DFT results

Os2SbAsTe2 (space group P21)
functional: r2SCAN
bulk modulus K: 136 GPa

MoVHfC2 (space group #160)
functional: r2SCAN
bulk modulus K: 236 GPa

BeKP (space group #194)
functional: r²SCAN+rVV10
bulk modulus K: 50 GPa

InGaN2 (space group #115)
functional: PET-OMAD-S (machine-learned potential)
bulk modulus K: 152 GPa

epsilon-FeSi, 16 GPa
functional: PBEsol
bulk modulus K: 313 GPa
observed: FeSi (B20, P213) at ambient pressure: bulk modulus = 172 GPa (powder, X-ray diffraction in multianvil apparatus)

In2PAs (space group #166)
functional: PET-OMat-S (machine-learned potential)
bulk modulus K: 60 GPa

K4ICl3 (space group #221)
functional: PBEsol
bulk modulus K: 16 GPa

Pb (space group #225), 4 GPa
functional: PBEsol
bulk modulus K: 66 GPa
observed: Pb (Fm-3m) at ambient pressure: bulk modulus = 41 GPa (approximate)